{"compound": "Hf2GeN4", "space_group": "Pbam", "method": "r2SCAN meta-GGA", "volume [Å³ per atom]": 10.8}
{"compound": "CCl₄", "space_group": "C2/c", "system": "at 8 gigapascals", "method": "HSE06+D3", "volume [Å³ per atom]": 18.0}
{"compound": "Sc₃Pd₂Ag₄", "space_group": "C2/c", "method": "r2SCAN meta-GGA", "volume [Å³ per atom]": 17.9}
{"compound": "Mo₂RhCu", "space_group": "Pmmm", "method": "r2SCAN meta-GGA", "volume [Å³ per atom]": 14.1}
{"compound": "MnFe₂Si", "space_group": "Fm3̄m", "system": "uniaxially strained by +0.75% along [001]", "method": "PET-OMat-S (machine-learned potential)", "volume [Å³ per atom]": 10.9, "experimental value": "unstrained MnFe2Si (Fm-3m): volume = 10.92 Å³/atom (diffraction)"}
{"compound": "FeNi₁₅Ge₄", "space_group": "P4/mmm", "method": "r2SCAN meta-GGA", "volume [Å³ per atom]": 11.0}
{"compound": "CaYIr₂Al", "space_group": "Imm2", "method": "r2SCAN meta-GGA", "volume [Å³ per atom]": 20.2}
{"compound": "Pb₅MgSe₃Te₃", "space_group": "P3m1", "system": "biaxial ε∥ = -3%, (112̄0) plane", "method": "GGA-PBEsol", "volume [Å³ per atom]": 28.4}
{"compound": "Y₂CrN", "space_group": "C2/m", "method": "HSEsol", "volume [Å³ per atom]": 20.2}
{"compound": "AgScSeS", "space_group": "R3m", "method": "r²SCAN+rVV10", "volume [Å³ per atom]": 20.4}
{"compound": "BaHgIn3", "space_group": "I-4m2", "method": "GGA-PBEsol", "volume [Å³ per atom]": 28.6}
{"compound": "Ta₆Nb₃Ru", "space_group": "P2₁/m", "method": "r2SCAN meta-GGA", "volume [Å³ per atom]": 17.5}
{"compound": "AlInGa₂P₃As", "space_group": "Cm", "method": "HSE06 hybrid DFT", "volume [Å³ per atom]": 22.2}
{"compound": "Pt₂RhSi", "space_group": "C2/m", "method": "r2SCAN meta-GGA", "volume [Å³ per atom]": 14.3}
{"compound": "SnSiGe₂", "space_group": "P3m1", "method": "PET-MAD-S 1.6 (machine-learned potential)", "volume [Å³ per atom]": 25.1}
{"compound": "GaAl₆Sb₃As₄", "space_group": "C2/m", "method": "SOGGA", "volume [Å³ per atom]": 20.0}
{"compound": "BAsO3", "space_group": "Pna21", "method": "r2SCAN meta-GGA", "volume [Å³ per atom]": 16.9}
{"compound": "Sc₂VRu₃", "space_group": "Cmmm", "method": "r2SCAN meta-GGA", "volume [Å³ per atom]": 15.2}
{"compound": "BaMgPbAs₂", "space_group": "R3̄m", "method": "rev-vdW-DF2", "volume [Å³ per atom]": 29.5}
{"compound": "wurtzite GaP", "method": "r2SCAN meta-GGA", "volume [Å³ per atom]": 20.3, "experimental value": "GaP (F-43m): volume = 20.24 Å³/atom (diffraction)"}
{"compound": "Pd3AuZn8", "space_group": "C2/m", "method": "r2SCAN meta-GGA", "volume [Å³ per atom]": 14.2}
{"compound": "Y3Mn2Co7", "space_group": "R-3m", "method": "r2SCAN meta-GGA", "volume [Å³ per atom]": 15.2}
{"compound": "In2SnS", "space_group": "I-42d", "method": "HSE06 hybrid DFT", "volume [Å³ per atom]": 31.1}
{"compound": "CdHg3Se2Te2", "space_group": "R3m", "system": "at 2 GPa", "method": "SevenNet-0 (machine-learned potential)", "volume [Å³ per atom]": 32.0}
{"compound": "HfO₂", "space_group": "Pnma", "method": "r²SCAN0", "volume [Å³ per atom]": 13.9, "experimental value": "HfO2 (P21/c): volume = 11.53 Å³/atom (diffraction)"}
{"compound": "Fe(SO₄)₂", "space_group": "P1", "method": "r²SCAN+U", "volume [Å³ per atom]": 13.3}
{"compound": "YMn6GaGe5", "space_group": "P-6m2", "method": "r2SCAN meta-GGA", "volume [Å³ per atom]": 15.3}
{"compound": "inverse Heusler Fe₂CoSi", "space_group": "F4̄3m", "method": "HSE06 hybrid DFT", "remark": "doubtful", "volume [Å³ per atom]": 11.2}
{"compound": "Ti", "space_group": "Fddd", "method": "SevenNet-l3i5 (machine-learned potential)", "remark": "doubtful: it relaxed to a cell whose proportions differ from the given one's by over 8%", "volume [Å³ per atom]": 17.3, "experimental value": "Ti (P63/mmc): volume = 17.66 Å³/atom (diffraction)"}
{"compound": "TaPt₃", "space_group": "Pm3̄m", "system": "biaxial ε∥ = +1%, (110) plane", "method": "TM", "volume [Å³ per atom]": 15.6, "experimental value": "unstrained TaPt3 (Pmmn): volume = 15.39 Å³/atom (diffraction)"}
{"compound": "GeTe", "space_group": "Pnma", "method": "r²SCAN+D4", "volume [Å³ per atom]": 28.7, "experimental value": "GeTe (Fm-3m): volume = 26.81 Å³/atom (diffraction)"}
{"compound": "Ti₂RuZn", "space_group": "P4/mmm", "system": "uniaxially strained by -2% along [001]", "method": "r2SCAN meta-GGA", "volume [Å³ per atom]": 14.7}